Simulation summary

Within SevenNet-l3i5+D3(BJ) (machine-learned potential), CS2 (Pa-3) (+0.8% biaxial strain in the (001) plane) is found to have a volume of 25.9 Å³ per atom. Within DFT-PBEsol, NbNiAg (P63/mmc) is found to have a volume of 14.6 Å³ per atom. Within PET-OMat-S (machine-learned potential), ZnIn3AsTe4 (P1) (39% unlike-species pairs, P1 ordering) is found to have a volume of 34.0 Å³ per atom. Within hybrid DFT (HSE06), pyrite-type PtN2 is found to have a volume of 9.1 Å³ per atom. Within r²SCAN+rVV10, Cu3As2 (C2/m) is found to have a volume of 15.9 Å³ per atom. Experimentally, NiPS (P213) has a volume of 14.16 Å³/atom (diffraction). Within DFT (LDA), NiPS (P3m1) is found to have a volume of 13.3 Å³ per atom. Within OFR2, Ca2Ir2GaSi (P4mm) is found to have a volume of 20.0 Å³ per atom. Pb2SnSSe2 (Fmm2) was studied in SevenNet-0 (machine-learned potential), where its volume equals 28.4 Å³ per atom. La3AlS (Pm-3m) was studied in MACE-MPA-0 (machine-learned potential), where its volume equals 32.7 Å³ per atom. In experiments on TlInSe2 (I4/mcm), the volume is 27.77 Å³/atom (diffraction). TlSe-type TlInSe2 was studied in DFT-PBEsol, where its volume equals 27.1 Å³ per atom. Cu2HgO4 (I41/a) (no spin) was studied in r²SCAN+rVV10, where its volume equals 10.9 Å³ per atom. Within DFT (r2SCAN), AgCu2TaTe2Se2 (Cmm2) is found to have a volume of 26.7 Å³ per atom.